r2SCAN meta-GGA gives rhombohedral Ta₂CoAl₃ (R-3m) a V/N of 14.6 Å³/atom.

r2SCAN meta-GGA predicts that hexagonal VCrP (P-62m) has a N(EF) of 0.72 per eV per atom.

r2SCAN meta-GGA predicts that ZrTaC (P3m1) has a Ta quadrupolar coupling constant CQ (absolute value) of 24.1 MHz, a Ta NQR frequency ν_NQR (highest line) of 5.17 MHz, an electric field gradient Vzz at C of 0.08 ×10²¹ V/m² and a carbon electric field gradient (EFG) asymmetry parameter of 0.00.

HSE06 hybrid DFT predicts that trigonal NaPbNpCl₆ (P-31c) has a calculated lowest direct bandgap of 3.72 eV.

r2SCAN meta-GGA predicts that tetragonal MgNiPd₆ (P4/mmm) has an electric field gradient Vzz at Mg of 0.03 ×10²¹ V/m², an electric field gradient Vzz at Ni of 7.32 ×10²¹ V/m², a nickel electric field gradient (EFG) asymmetry parameter of 0.00, a Ni quadrupolar coupling constant CQ (absolute value) of 28.7 MHz and a Ni NQR frequency ν_NQR (highest line) of 14.3 MHz.

r²SCAN+rVV10 gives a ThTe(110)/AlInP₂(112) [zincblende (110)] stack a shortest interfacial contact distance of 2.79 angstrom and an interface dipole potential of -1.18 eV.

r2SCAN meta-GGA gives orthorhombic Nb₂PtAu₂ (Immm) a free-carrier plasma energy without interband screening of 4.30 eV, a lowest principal unscreened plasma frequency of 2.80 eV, a lowest plasmon energy of 12.21 eV, an opaque-surface solar absorptance α_sol of 40 %, a luminous transmittance of a 10 nm thick film of 19 % and a bandwidth of hyperbolic dispersion of 0.00 eV.

r2SCAN meta-GGA gives cubic ScMgPdAg (F-43m) a free-carrier plasma energy without interband screening of 6.13 eV, a lowest plasmon energy of 11.30 eV, a Q_LSP (−ε′/ε″) at 633 nm of 0.77, an opaque-surface solar absorptance α_sol of 31 %, a luminous transmittance of a 10 nm thick film of 50 % and a mean imaginary part of the interband dielectric function from 800 to 2500 nm of 22.

r²SCAN+rVV10 gives a HfH₂(101)/AgInTe₂(001) stack a shortest interfacial contact distance of 2.54 angstrom and an interface dipole potential of -1.91 eV.

r2SCAN meta-GGA predicts that tetragonal Y₂Pd₄CuP₃ (P-4m2) has a 4d orbital population per Y atom (occupied states) of 2.1, an occupied Y 4d band centre relative to EF of -2.91 eV, a 4d orbital population per Pd atom (occupied states) of 9.2, an occupied Pd 4d band centre relative to EF of -3.98 eV, a 3d orbital population per Cu atom (occupied states) of 9.8 and an occupied Cu 3d band centre relative to EF of -2.83 eV.

HSE06 hybrid DFT predicts that tetragonal CoPt₃ (P4/nmm) (remark: doubtful: it relaxed to a cell whose proportions differ from the given one's by over 8%) has a ΔHf of -0.14 eV atom⁻¹.

r2SCAN meta-GGA gives orthorhombic Hf₃Co₂Ir (Cmmm) a N(EF) of 0.47 per eV per atom.

r²SCAN+U predicts that monoclinic CaV₂O₄ (P2₁/c) has an elastic constant C44 of 92.6 GPa, an elastic constant C55 of 94.4 GPa, an elastic constant C66 of 112 GPa, an elastic constant C15 of 2.1 GPa, an elastic constant C25 of -0.8 GPa and an elastic constant C35 of 9.4 GPa.

r2SCAN meta-GGA predicts that SrIrZn2 (R3m) has a 400–700 nm absorption cross section per volume of a sphere in water in the small-particle limit of 17 μm²/μm³ and a 700–1350 nm absorption cross section per volume of a sphere in water in the small-particle limit of 7.3 μm²/μm³.

PET-OMat-S (machine-learned potential) predicts that cubic TaCu₂In (Fm-3m) (+1% equibiaxial strain in (110)) has a V/N of 15.8 Å³/atom.

DFT (PBEsol) gives 8H-ZnS (under an applied pressure of 6 GPa) a frequency of the lowest Γ-point optical mode (negative values denote imaginary frequencies) of 31.64 cm⁻¹, an average lattice thermal conductivity at 300 K of 28.06 W m-1 K-1, a lattice thermal conductivity κ⊥ (normal to c) at 300 K of 29.62 W m-1 K-1, a lattice contribution to the c-axis thermal conductivity at 300 K of 24.95 W m-1 K-1 and a lattice thermal conductivity (κxx + κyy + κzz)/3 at 300 K with one isotope per element of 31.96 W m-1 K-1. In experiments on ZnS (F-43m) at ambient pressure, the thermal conductivity is 27 W/(m K) (300 K). In experiments on ZnS (phase not stated) at ambient pressure, the thermal conductivity is 27 W/(m K) (polycrystal, CVD, multispectral grade). In experiments on ZnS (wurtzite, P63mc) at ambient pressure, the thermal conductivity is 27 W/(m K) (in the basal plane).

r²SCAN+U predicts that orthorhombic Ba₂FeInO₅ (Imma) has a gravimetric heat capacity at constant volume (298 K) of 0.360 J g⁻¹ K⁻¹.

r2SCAN meta-GGA predicts that orthorhombic Mo₂CrGa (Ama2) has a ΔHf of -0.05 eV atom⁻¹.

r2SCAN meta-GGA predicts that orthorhombic YFeNi (Imma) has a modulus of rigidity (G) of 47.0 GPa, an E of 122 GPa, a Poisson's coefficient ν of 0.30, a ρ of 7.00 g/cm³, a bulk modulus of 102 GPa and a universal anisotropy index A^U of 0.33.

r2SCAN meta-GGA gives ScRhIn (P-62m) a V/N of 18.6 Å³/atom.

HSE06 hybrid DFT gives oxygen-site nitrogen in orthorhombic SrAgAsO₄ (Cmcm) (at (0, 0.25, 0.56), Wyckoff 8f) a (+/0) CTL above the VBM of 0.54 eV, a (+/0) CTL below the CBM of 2.58 eV, a (0/−) CTL above the VBM of 1.55 eV and a (0/−) CTL below the CBM of 1.57 eV.

SevenNet-l3i5 (machine-learned potential) predicts that orthorhombic ordered HfTa₀.₅Nb₀.₅Ge (Immm) (remark: without LO-TO splitting) has a highest-frequency Γ mode without LO–TO splitting of 229 cm⁻¹.

r2SCAN meta-GGA predicts that tetragonal Y₅Zn₂In (I4/mcm) has an electric field gradient Vzz at Zn of -3.25 ×10²¹ V/m², a zinc electric field gradient (EFG) asymmetry parameter of 0.89, a Zn quadrupolar coupling constant CQ (absolute value) of 9.58 MHz, a Zn NQR frequency ν_NQR (highest line) of 2.58 MHz, an electric field gradient Vzz at In of -3.36 ×10²¹ V/m² and an indium electric field gradient (EFG) asymmetry parameter of 0.00.

r2SCAN meta-GGA gives monoclinic Zn₃Ta₂O₈ (C2/c) an E_hull of 0.0 meV per atom, a cohesion energy of 5.75 eV atom⁻¹, a ρ of 7.16 g/cm³ and a formation energy with SOC of -2.436 eV atom⁻¹.

r2SCAN meta-GGA gives Au7InAl2 (I4/mmm) (remark: metallic, and in good metals electrons carry most of the heat) a bulk-to-shear modulus ratio of 5.20, a longitudinal sound velocity vL of 3.31 km/s, a shear-wave speed cs of 1.30 km/s, an average speed of sound of 1.47 km/s, a Debye characteristic temperature of 166 K and a κ_min of 0.47 W m-1 K-1.

r2SCAN meta-GGA predicts that Sc2HfIr3 (P4/mmm) has an absorptive part of the interband relative permittivity at 0.5 eV of 35, an absorptive part of the interband relative permittivity at 0.75 eV of 35, an absorptive part of the interband relative permittivity at 1 eV of 30, an absorptive part of the interband relative permittivity at 1.25 eV of 29, an absorptive part of the interband relative permittivity at 1.5 eV of 29 and an absorptive part of the interband relative permittivity at 2 eV of 14.

r²SCAN+rVV10 gives orthorhombic KCdPuTe₃ (Cmcm) an E_hull of 4 meV per atom, a cohesion energy of 3.38 eV atom⁻¹, a ρ of 6.21 g/cm³ and a formation energy with SOC of -1.117 eV atom⁻¹.

r²SCAN with HSE06 band edges gives nitrogen-site carbon in monoclinic Al₇BN₈ (Cm) (2a site (0.42, 0, 0.67), most favorable growth conditions for the defect) (remark: further charges may be stable) a formation energy at the VBM for charge state +3 of -1.27 eV, a formation energy at the VBM for charge state +2 of -0.57 eV, a formation energy at the VBM for charge state +1 of 0.72 eV, a formation energy at the VBM for charge state 0 of 1.95 eV and a formation energy at the VBM for charge state -1 of 4.00 eV.

r2SCAN meta-GGA gives rhombohedral Mg₄Ni₃Rh (R-3m) an orbital-resolved DOS at EF for Ni 3d (eV⁻¹ per Ni atom) of 0.15 and an orbital-resolved DOS at EF for Rh 4d (eV⁻¹ per Rh atom) of 0.15.

r2SCAN meta-GGA predicts that MgPd2Al3 (P6/mmm) has a free-carrier plasma energy without interband screening of 4.31 eV, a lowest principal unscreened plasma frequency of 3.55 eV, a lowest plasmon energy of 15.31 eV, a Q_LSP (−ε′/ε″) at 633 nm of 1.0, an opaque-surface solar absorptance α_sol of 31 % and a luminous transmittance of a 10 nm thick film of 28 %.

r2SCAN meta-GGA gives hexagonal Dy₃CuGeS₇ (P6₃) (temp. 300 K) an a-axis phonon thermal conductivity κph of 1.9 W m-1 K-1, a b-axis lattice thermal conductivity of 1.9 W m-1 K-1 and a lattice thermal conductivity along [001] of 2.1 W m-1 K-1.

r²SCAN+U+rVV10 gives orthorhombic Cs₃Cu₂Cl₇ (Ccce) a ⟨V_Bader⟩(Cs) of 36.0 Å^3, a ⟨V_Bader⟩(Cu) of 11.3 Å^3 and a ⟨V_Bader⟩(Cl) of 29.0 Å^3.